Computed values

Formula & Space group & System & observed & Functional & Result \\
\hline
LiTlO & R-3m & - & - & r2SCAN+rVV10 & shortest Li–O distance 1.96 Å; shortest Tl–O distance 2.53 Å \\
Pt3Rb2Te4 & Fmmm, orthorhombic & - & - & r2SCAN with spin–orbit coupling & bandgap (r2SCAN, SOC included) 0.86 eV \\
cuprite Cu2O (111) grown on trigonal Mg3Nb6O11 (0001) & - & - & - & r2SCAN+rVV10 with HSE06 band edges & VBM of Cu2O relative to Mg3Nb6O11 -0.82 eV; CBM of Cu2O relative to Mg3Nb6O11 -0.05 eV \\
tungsten ditelluride (WTe2) & P63/mmc, hexagonal & - & - & r2SCAN+rVV10 & volume 26.4 Å³/atom \\
GaHf2Sb3 & P-4m2, tetragonal & - & - & DFT-r2SCAN & average imaginary part of the interband relative permittivity (800–2500 nm) 21 \\
chalcopyrite Ga2AsP & I-42d, tetragonal & interstitial As (As_i), under the most favorable growth conditions for the defect & - & r2SCAN with HSE06 band edges & formation energy (E_F = E_g/2) 3.93 eV \\
GaNiO3 & P-1, triclinic & - & - & r2SCAN+U & electric field gradient (EFG) V_zz at nickel nuclei -5.11 ×10²¹ V/m²; η_Q(Ni) 0.15; size of the Ni NMR quadrupolar coupling C_Q 20.0 MHz; frequency of the uppermost Ni NQR line 10.0 MHz; electric field gradient (EFG) V_zz at gallium nuclei 3.37 ×10²¹ V/m²; η_Q(Ga) 0.90 \\
SrAg & Pm-3m & - & SrAg (Pnma): volume = 31.59 Å³/atom (diffraction) & TM & volume 28.9 Å³/atom \\